First-principles data

According to HSE06 hybrid DFT, SrLaAuTeSe2 (Cmcm, no. 63) has a calculated Eg^dir of 1.74 eV, a calculated energy gap including spin-orbit interaction of 1.66 eV and a calculated lowest direct bandgap including spin-orbit interaction of 1.66 eV.
At the HSE06 hybrid DFT level, BaCaGa4O8 (Imm2, no. 44) shows a calculated Eg^dir of 4.89 eV and a calculated energy gap including spin-orbit interaction of 4.89 eV.
At the r2SCAN+rVV10 level, C10H8Cu3I3N2S (P-1, no. 2) shows a calculated Eg^dir of 1.26 eV and a calculated energy gap including spin-orbit interaction of 1.18 eV.
At the HSE06 hybrid DFT level, dilithium diselenide (Li2Se2) (P63/mmc, no. 194) shows a calculated Eg^dir of 1.12 eV and a calculated energy gap including spin-orbit interaction of 0.97 eV.
According to HSE06 hybrid DFT, LaMgMnSnO6 (Pc) has a calculated Eg^dir of 3.00 eV and a calculated energy gap including spin-orbit interaction of 3.00 eV.
At the HSE06 hybrid DFT level, CrTiF6 (I4/mmm) shows a calculated Eg^dir of 1.78 eV.
According to HSE06 hybrid DFT, Rb3NaAg2H6 (P-3m1, no. 164) has a calculated Eg^dir of 3.07 eV and a calculated energy gap including spin-orbit interaction of 2.84 eV.
At the HSE06 hybrid DFT level, copper(II) hexafluorotitanate (CuTiF6) (P-1, no. 2) shows a calculated Eg^dir of 4.54 eV.
At the HSE06 hybrid DFT level, calcium magnesium silicide (CaMgSi) (F-43m, no. 216) shows a calculated Eg^dir of 1.69 eV and a calculated energy gap including spin-orbit interaction of 1.08 eV. In experiments on CaMgSi (Pnma), the band gap is 0.26 eV (photoemission).
According to r2SCAN+U+rVV10, BiCoGaO4(O2) (Pnma, no. 62) has a calculated Eg^dir of 0.18 eV.
At the r2SCAN meta-GGA level, Cd2PtPuO6 (C2/m, no. 12) shows a calculated Eg^dir of 0.72 eV and a calculated energy gap including spin-orbit interaction of 0.61 eV.
At the HSE06 hybrid DFT level, CsLiRuF6 (P312, no. 149) shows a calculated Eg^dir of 2.57 eV.
According to HSE06 hybrid DFT, Fe3(HPO4)4·4H2O (P21/c, no. 14) has a calculated Eg^dir of 1.85 eV.
At the HSEsol level, Cu3Zn2TaO6 (C2/m, no. 12) shows a calculated Eg^dir of 2.96 eV, a calculated energy gap including spin-orbit interaction of 2.94 eV, a density ρ of 7.05 g/cm3 and an energy above the convex hull of competing phases of 46 meV per atom.
According to r2SCAN meta-GGA, MgRhPuO6 (P-31c, no. 163) has a calculated Eg^dir of 1.01 eV and a calculated energy gap including spin-orbit interaction of 0.77 eV.
At the HSE06 hybrid DFT level, BaIn2TiF8 (P2/m, no. 10) shows a calculated Eg^dir of 2.50 eV and a calculated energy gap including spin-orbit interaction of 2.40 eV.